Calculations on YPb<sub>3</sub> in Pm-3m with r2SCAN+rVV10 yield a net magnetic moment μ of 0.00 Bohr magnetons per atom. With r2SCAN+rVV10, we obtain for Rb<sub>2</sub>Sc<sub>2</sub>NpSe<sub>6</sub> in C2/m an atomic volume of 30.3 Å³/atom. With DFT (r2SCAN), we obtain for Sr2AgSn6 in Amm2 an atomic volume of 29.4 Å³/atom. Calculations on YNi8Si3 in C2/c with DFT (r2SCAN) yield a calculated VBM–CBM gap of 0.00 eV. Calculations on MgRh<sub>2</sub>IrO<sub>6</sub> in R3 with DFT (r2SCAN) yield a G of 90.2 GPa, a Young's modulus E of 238 GPa, a Poisson's ratio σ of 0.32, a crystal density of 8.17 g/cm3, an inverse volume compressibility of 217 GPa and an A<sub>U</sub> of 0.70. With r2SCAN+U, we obtain for the (110) surface of Sr2Mn2O5 in Pbam (ending in MnO over Sr) a perpendicular relaxation of the outermost manganese atoms away from the slab's central plane of -0.09 Å and a perpendicular relaxation of the outermost oxygen atoms away from the slab's central plane of 0.06 Å. Calculations on SrPtSn in Pnma with DFT (r2SCAN) yield a density of states at the Fermi level of 0.39 per eV per atom. Calculations on LiPuO4 in P21/c with DFT (r2SCAN) yield an electron m* (∥ c) of 2.1 m_e and a m<sub>e</sub>*[010] of 3.1 m_e. Calculations on Mg<sub>2</sub>SeBr<sub>2</sub> in R-3m (absolute temperature 300 K) with r2SCAN+rVV10 yield a median group velocity of heat-carrying phonons along the direction of highest thermal conductivity of 1.9 km s⁻¹ and a median relaxation time of heat-carrying phonons along the highest-κ direction of 7.7 ps. Calculations on an indium vacancy defect complexed with an oxygen atom occupying a phosphorus lattice site in zinc-blende indium monophosphide in F-43m with DFT (r2SCAN) (remark: O_P–v_In(+2) can rearrange into a lower defect; O_P–v_In can rearrange into a lower defect; the host may rearrange around O_P–v_In(+2)) yield a transition level (+2/0) above E<sub>v</sub> of -0.21 eV. With DFT (PBEsol), we obtain for BeZnSn<sub>2</sub>As<sub>4</sub> in I-4 a ΔE<sub>f</sub> of -0.15 eV/atom. Calculations on zircon gadolinium orthovanadate (uniaxial strain ∥ [001]: -2.4%) with MACE-MPA-0+D3(BJ) (machine-learned potential) yield an atomic volume of 13.9 Å³/atom. Experiment gives unstrained GdVO4 (I41/amd) a volume of 13.63 Å³/atom (diffraction). Calculations on LaRh<sub>5</sub>Sb<sub>2</sub> in Immm with DFT (r2SCAN) yield an average QTAIM charge of La of 1.59 e, an average QTAIM charge of Rh of -0.47 e and an average QTAIM charge of Sb of 0.38 e. With r2SCAN with spin–orbit coupling, we obtain for electron carriers in BiGeF<sub>7</sub> in P2<sub>1</sub> a maximum S²σ/τ at 300 K of 3.6 ×10¹⁰ W/(m K² s), a maximum S²σ/τ at 600 K of 9.5 ×10¹⁰ W/(m K² s) and a maximum S²σ/τ at 900 K of 15 ×10¹⁰ W/(m K² s). Calculations on NaLiCaI<sub>4</sub> in P2/m with an estimate of Ce³⁺'s light (PBEsol ΔSCF and a learned potential's force constants) yield a Ce(III) luminescence Stokes shift (est.) of 0.20 eV and an est. emission FWHM per band (Ce³⁺ doublet, 300 K) of 173 meV. Calculations on Mg<sub>2</sub>Ir<sub>3</sub>Ge in R-3m with DFT (r2SCAN) yield an atomic volume of 16.1 Å³/atom.